alpha-titanium by DFT-PBEsol -> density of states within about 0.2 eV of the Fermi energy 1.066 states/eV per atom, average vF 2.748 10⁵ m/s, directionally averaged bare plasma frequency 3.927 eV, intraband plasma energy for polarisation parallel to the basal plane 3.898 eV, ħω_p,c 3.983 eV, directionally averaged resistivity–mean free path product 11.42 10⁻¹⁶ Ω m² [lab value: plasma energy = 2.52 eV (Drude fit by eye to infrared optical constants)]
B2 TiOs by DFT-PBEsol (remark: without LO-TO splitting) -> ω_max(Γ) 234 cm⁻¹